{"compound": "In2Bi4S9", "space_group": "P-3c1", "method": "r2SCAN+rVV10 shifted to the HSE06 gap", "refractive index at 589 nm (across c)": 3.95, "refractive index at 589 nm (along c)": 3.96}
{"compound": "CdNaCl3", "space_group": "R-3", "method": "r2SCAN+rVV10", "volume [Å³/atom]": 24.2}
{"compound": "ZnCdSb2", "space_group": "P21/c", "method": "AMSET without the carriers' screening of phonons (r2SCAN's bands fitted to HSE06's, with spin-orbit coupling)", "share of polar phonons in the pure crystal's scattering of holes at 600 K [%]": 95, "ratio of the best axis's peak power factor with holes at 600 K by AMSET to the worst axis's at that doping": 2.1, "peak power factor with holes at 600 K by AMSET along the best axis [μW/(cm K²)]": 39.0, "conductivity with 10¹⁹ holes per cm³ at 600 K by AMSET [S/cm]": 231, "mobility with 10¹⁹ holes per cm³ at 600 K by AMSET [cm²/(V s)]": 144}
{"compound": "InAsO3", "space_group": "R3m", "method": "r2SCAN+rVV10", "bulk modulus [GPa]": 92}
{"compound": "GdPdBi", "space_group": "F-43m", "method": "AM05", "calculated band gap [eV]": 0.09, "experimental value": "band gap = 0.08 eV (polycrystal, Arrhenius slope of high-temperature resistivity)"}
{"compound": "CdCs2F5", "space_group": "P4/mmm", "method": "r2SCAN", "nearest neighbours (Cd–F) [Å]": 2.08, "nearest neighbours (Cs–F) [Å]": 3.18}
{"compound": "Fe2Rh3Pt3", "space_group": "Pmmm", "method": "r2SCAN", "shear modulus [GPa]": 121, "Young's modulus [GPa]": 313, "Poisson ratio": 0.29, "density [g/cm³]": 14.8, "hydrostatic bulk modulus [GPa]": 249, "universal anisotropy index": 0.48}
{"compound": "Y2S3", "space_group": "P-3m1", "method": "HSE12", "volume [Å³/atom]": 23.3, "experimental value": "Y2S3 (P21/m): volume = 23.57 Å³/atom (293 K, diffraction)"}